DFT results

Calculations on orthorhombic GdCoGe (Pnma, no. 62) with r2SCAN yield an elastic constant (C44) of 81.6 GPa, an elastic constant (C55) of 61.6 GPa and an elastic constant (C66) of 69.1 GPa.

Calculations on orthorhombic Ti4Mn2Si5 (Ibam, no. 72) with r2SCAN yield a net magnetic moment of 0.00 μB per atom.

With r2SCAN+rVV10, we obtain for monoclinic NiInZrTe3 (P21/m, no. 11) an absorption of a small sphere in water (400 to 700 nm) of 13 μm²/μm³ and an absorption of a small sphere in water (700 to 1350 nm) of 4.8 μm²/μm³.

With r2SCAN, we obtain for Gd2GeO5 (P21/c) an electron mass (at 18° from the normal to the ab plane) of 0.55 m_e, an electron mass (along b) of 0.62 m_e and an electron mass (at 18° from a) of 0.67 m_e.

Calculations on triclinic C10H8Br2Cl2N2Pt (P-1, no. 2) (at p = 2 GPa) with r2SCAN+D3(BJ) yield a longest distance from C to its first shell of neighbours of 1.384 Å and a change in volume of -9.774 %.

With r2SCAN, we obtain for orthorhombic Tl3FeO6 (Cmc21, no. 36) a field gradient Vzz (Fe) of -5.98 ×10²¹ V/m² and a field gradient's asymmetry (Fe) of 0.26.

Calculations on monoclinic VClF (C2/m, no. 12) with HSE06 yield a sizes of the largest moments within atomic spheres (V) of 2.23 μB.

With r2SCAN, we obtain for As on the shared Ge/Si sublattice at the interface of Ti5Si3(0001) with Si0.5Ge0.5(111) (sheet concentration of 1.88×10¹⁴ atoms/cm²) (remark: another sort of site lies lower; an idealized interface; this method failed its lab check) a shift of the electron barrier (doped less clean) of -0.01 eV.

Calculations on orthorhombic CaCo2SbN (Cmcm, no. 63) with r2SCAN yield a bulk modulus of 90 GPa.

With r2SCAN+rVV10 with HSE06 band edges, we obtain for BN (0001) [P63/mmc] covered by CaWO4 (101) [I41/a] a valence offset (film less substrate) of -0.267 eV and a conduction offset (film less substrate) of -0.203 eV.

Calculations on tetragonal LaVO4 (I41/amd, no. 141) (uniaxial [100] strain of -2%) with r2SCAN yield a mean electron effective mass of 1.22 electron masses.

Calculations on triclinic C14H4I6N4 (P-1, no. 2) with r2SCAN+D3(BJ) yield a volume of 18.7 Å³ per atom.

With r2SCAN+rVV10, we obtain for LaBi (100) [Fm-3m] on top of WS2 (0001) [P63/mmc] a shortest distance across of 3.27 Å and an interface dipole of -0.41 eV.

With r2SCAN, we obtain for hexagonal ZrCoSb (P63mc, no. 186) a density of 8.30 g/cm³, an energy above competing phases of 167 meV/atom, a cohesive energy of 4.92 eV/atom and a states at Fermi level of 0.04 per eV per atom.

Calculations on ZrTa5 (Cmmm) with r2SCAN yield an interband ε2 (3 eV) of 14 and an interband ε2 (5 eV) of 16.

With r2SCAN+rVV10, we obtain for a-GeAsTeSe (atomic ratio Ge:As:Te:Se = 28:41:24:7) (remark: a learned potential made the glass; this method failed its lab check; its conductivities tend to be low) a Allen-Feldman thermal conductivity at 300 K of 0.166 W/(m K) and a thermal diffusivity at 300 K of 0.118 mm²/s.

With HSE06, we obtain for a silver dopant on an indium site (Ag_In) in a-In2O3 (averaged over sites) (remark: this method failed its lab check; a learned potential made the glass) an effective correlation energy U (charge -1) of 0.75 eV.

With r2SCAN, we obtain for tetragonal Hf2Ag (I4/mmm, no. 139) a resistivity times mean free path along worst axis of 24.9 ×10⁻¹⁶ Ω m².

Calculations on orthorhombic V3B4 (Immm, no. 71) (for T = 600 K) with r2SCAN yield a median free path (heat carriers) of 120 nm, a median speed (heat carriers) of 6.0 km/s and a median lifetime (heat carriers) of 17 ps.

Calculations on trigonal Rb3Mg2CdCl9 (P-3m1, no. 164) with r2SCAN+rVV10 yield an energy above hull of 10 meV/atom, a cohesive energy of 3.42 eV/atom and a density of 3.18 g/cm³.

Calculations on orthorhombic HfPdSi (Pnma, no. 62) with HSE06 yield a calculated band gap with spin-orbit coupling of 0.00 eV.

Calculations on rhombohedral RbInO2 (R-3m, no. 166) with BEEF-vdW yield a mean electron effective mass of 0.29 electron masses.

Calculations on orthorhombic BaZr2N3 (Immm, no. 71) with r2SCAN yield a reflectance (450 nm) of 23 %, a reflectance (550 nm) of 17 %, a reflectance (633 nm) of 22 % and a reflectance (650 nm) of 22 %.

Calculations on bcc Cu (at p = 2 GPa) with HSE06 yield a calculated band gap of 0.00 eV. In the lab, Cu (Fm-3m) at ambient pressure shows a band gap of 0 eV (a metal, no gap).